Simulation summary

K2Na2CuPdS4 in Cm, #8 / PBEsol+DMFT / electronic heat capacity coefficient: 7.45 mJ/(mol K²)
Ba4SI3 in R-3m, #166 / a learned potential, harmonic, on a structure that the potential relaxed and DFT didn't / edge ratio ν_high/ν_low of the lowest-lying vibrational band gap predicted by an ML potential (1 for a gapless spectrum): 1.55 / zero-point energy from a machine-learned potential: 17.4 meV per atom / vibrational entropy at 298 K from a machine-learning potential: 387.2 J/(mol K)
Nd4O4Se3 in Amm2, #38 / r2SCAN / vibrational entropy at 50 K: 35 J/(mol K) / vibrational entropy at 100 K: 109 J/(mol K) / vibrational entropy at 200 K: 233 J/(mol K) / vibrational entropy at 298 K: 323 J/(mol K) / vibrational entropy at 600 K: 503 J/(mol K) / vibrational entropy at 1000 K: 640 J/(mol K)
Th3P4-type U3As4 / r2SCAN / energy above the hull (EAH): 0.0 meV per atom / cohesive energy per atom: 5.06 eV/atom / DOS at EF: 0.45 per eV per atom / unrenormalised electronic heat capacity coefficient: 7.42 mJ/(mol K²) / ρ: 10.56 g/cm^3 / heat of formation with spin-orbit effects included: -1.097 eV/atom; vs measured: Sommerfeld coefficient 249.2 mJ/(mol K²), formation enthalpy -720 kJ/mol (298.15 K)
CoPt2Ni in P2/m, #10, +1.2% (001) biaxial strain / PBEsol+DMFT / electronic heat capacity coefficient: 126.40 mJ/(mol K²)
Zn(NO3)2 in R-3, #148 / r2SCAN / vibrational entropy at 50 K: 14.4 J/(mol K) / vibrational entropy at 100 K: 51.3 J/(mol K) / vibrational entropy at 200 K: 117.0 J/(mol K) / vibrational entropy at 298 K: 167.4 J/(mol K) / vibrational entropy at 600 K: 280.8 J/(mol K) / vibrational entropy at 1000 K: 380.7 J/(mol K)
CdBeO2 in Pna21, #33 / r2SCAN / vibrational entropy at 50 K: 6.8 J/(mol K) / vibrational entropy at 100 K: 20.0 J/(mol K) / vibrational entropy at 200 K: 46.4 J/(mol K) / vibrational entropy at 298 K: 70.4 J/(mol K) / vibrational entropy at 600 K: 127.2 J/(mol K) / vibrational entropy at 1000 K: 174.8 J/(mol K)
Mg14NiCoO16 in Pmmm, #47 / r2SCAN+U / Cv(50 K): 19 J/(mol K) / Cv(100 K): 141 J/(mol K) / Cv(200 K): 438 J/(mol K) / Cv(298 K): 595 J/(mol K) / Cv(600 K): 739 J/(mol K) / Cv(1000 K): 774 J/(mol K)